Compound  Space group  Method  Remark  ΔH$_f$ [eV/atom]  experimental value
Cd$_2$Pb$_3$S$_3$Se$_2$  Imm2  r2SCAN+rVV10  -  -0.5  -
Y$_4$Ir$_2$AgAuC$_2$  I4/mmm  PET-OMat-S (machine-learned potential)  -  -0.7  -
HgMoO$_4$  C2/c  DFT (LDA)  doubtful: it includes the strain energy of another functional's geometry  -1.8  -
BaGa$_3$Ge  I4mm  DFT (r2SCAN)  -  -0.5  -
KMn$_2$F$_7$  Cmmm  r2SCAN+rVV10  doubtful: it includes the strain energy of another functional's geometry  -2.9  -
La$_5$Ga$_3$  I4/mcm  DFT (r2SCAN)  -  -0.5  -
Zr$_2$Ge  P4/nmm  PBEsol+SOC  doubtful: it includes the strain energy of another functional's geometry  -0.7  -
Na$_3$Y$_2$MnO$_6$  C2/m  r2SCAN+U  -  -2.7  -
NbPt3  P21/m  hybrid DFT (HSE06)  -  -0.8  -
Ti$_2$ReNi$_2$Ga  P$\bar{3}$m1  DFT (r2SCAN)  -  -0.5  -
C16 Zr$_2$Ni  -  DFT-PBEsol  -  -0.4  formation enthalpy = -112 kJ/mol (powder, calorimetry)
ScZr$_8$Co$_9$Ni$_3$Sn$_9$  P31m  DFT (r2SCAN)  -  -0.5  -
Ti$_5$NiGa$_4$  P4/mmm  r2SCAN+rVV10  -  -0.5  -
Cu$_6$AuAl$_2$  P$\bar{1}$  DFT (r2SCAN)  -  -0.2  -
TaV$_2$Rh$_3$Ni$_6$  C2/m  DFT (LDA)  doubtful: it includes the strain energy of another functional's geometry  -0.3  -
BiCuS  Pnma  r2SCAN+rVV10  -  -0.2  -
(H3O)4HfRuF12  P-1  r2SCAN+rVV10  -  -1.9  -
In$_3$GaS$_4$Te$_2$  P1  PET-OMat-S (machine-learned potential)  -  -0.5  -
Zr$_2$V$_3$Al  P6$_3$/mmc  DFT (r2SCAN)  -  -0.2  -
SnCd$_2$Hg$_2$Se$_5$  I$\bar{4}$m2  PET-OMat-S (machine-learned potential)  -  -0.4  -
NaGaTeSe  I212121  r2SCAN+rVV10  -  -0.8  -
HfAu3  Pmmn  optB86b-vdW  -  -0.5  -
TaZn  P4/mmm  DFT (r2SCAN)  -  0.0  -
Ba$_2$TiO$_4$  P2$_1$/c  rev-vdW-DF2  -  -3.2  formation enthalpy = -538 kcal/mol (298 K)